Computed values

compound & symmetry & system & functional & remark & result & experiment \\
\hline
MgIn on H-terminated diamond(111) & - & - & r2SCAN with HSE06 band edges & this method failed its lab check & electron barrier 4.82 eV; hole barrier 0.48 eV & - \\
tetragonal TiTaFe2 & P4/mmm, tetragonal & - & r²SCAN & - & permittivity at 633 nm (ε1) 4.7; permittivity at 633 nm (ε2) 25 & - \\
tetragonal Mg2Ru5SnSi2 & P4/mbm, tetragonal & - & r²SCAN & - & resistivity times mean free path along worst axis 25.5 ×10⁻¹⁶ Ω m²; spin polarisation of current 10 % & - \\
tetragonal Ru2Ge3 & P-4c2, tetragonal & - & PBE0 & - & formation energy -0.52 eV/atom & - \\
MgCN2 & R-3m & - & HSE06 & - & calculated band gap 5.00 eV & - \\
NaCo2As2 & I4/mmm & - & r²SCAN & - & net magnetic moment 0.00 μB/atom & - \\
trigonal Hf2ZrTaN4 & P3m1, trigonal & - & MACE-MPA-0 (machine-learned potential) & - & formation energy -1.60 eV/atom & - \\
orthorhombic Li2MnSiO4 & Pmn2_1, orthorhombic & for T = 600 K & r2SCAN+U & - & lattice thermal conductivity (a) 6.1 W/(m K); lattice thermal conductivity (b) 3.2 W/(m K); lattice thermal conductivity (c) 4.7 W/(m K) & - \\
tetragonal Pt5SnSi & P4/mmm, tetragonal & - & the RPA on formation and cohesion (on r2SCAN's orbitals) & from white Sn & formation energy by the RPA -0.58 eV per atom & - \\
trigonal FrCsNaSb & P-3m1, trigonal & - & r²SCAN & - & mean electron effective mass 0.16 m_e & - \\
cubic AlSb(110)/cubic CdSe(110) junction & - & - & HSE06 & - & valence offset (film less substrate) 1.29 eV & - \\
3R-ScCuO2 & - & point defect Pt_Sc, 1-in-7 replacement & HSE06 & doubtful & calculated widest gap near the Fermi level 1.319 eV & undoped ScCuO2 (3-layer polytype, R-3m): optical gap = 3.88 eV (powder, UV-vis absorption spectra) \\
monoclinic AgHfO(PO4) & C2/c, monoclinic & - & r²SCAN & - & nearest neighbours (P–O) 1.54 Å; nearest neighbours (Hf–O) 2.01 Å; nearest neighbours (Ag–O) 2.20 Å & - \\
tetragonal BaCe2MnS5 & I4/mcm, tetragonal & - & r²SCAN & - & formation energy -2.17 eV/atom & - \\
monoclinic GaClBrI & P2_1/m, monoclinic & - & HSE06+BSE & - & binding energy of the lowest direct exciton 1.835 eV; energy of the lowest bright exciton 2.937 eV & - \\
monoclinic NiBSe3 & C2/m, monoclinic & - & r2SCAN+rVV10 & - & mean Bader basin volume (Ni) 10.2 Å³; mean Bader basin volume (B) 6.6 Å³; mean Bader basin volume (Se) 24.4 Å³ & - \\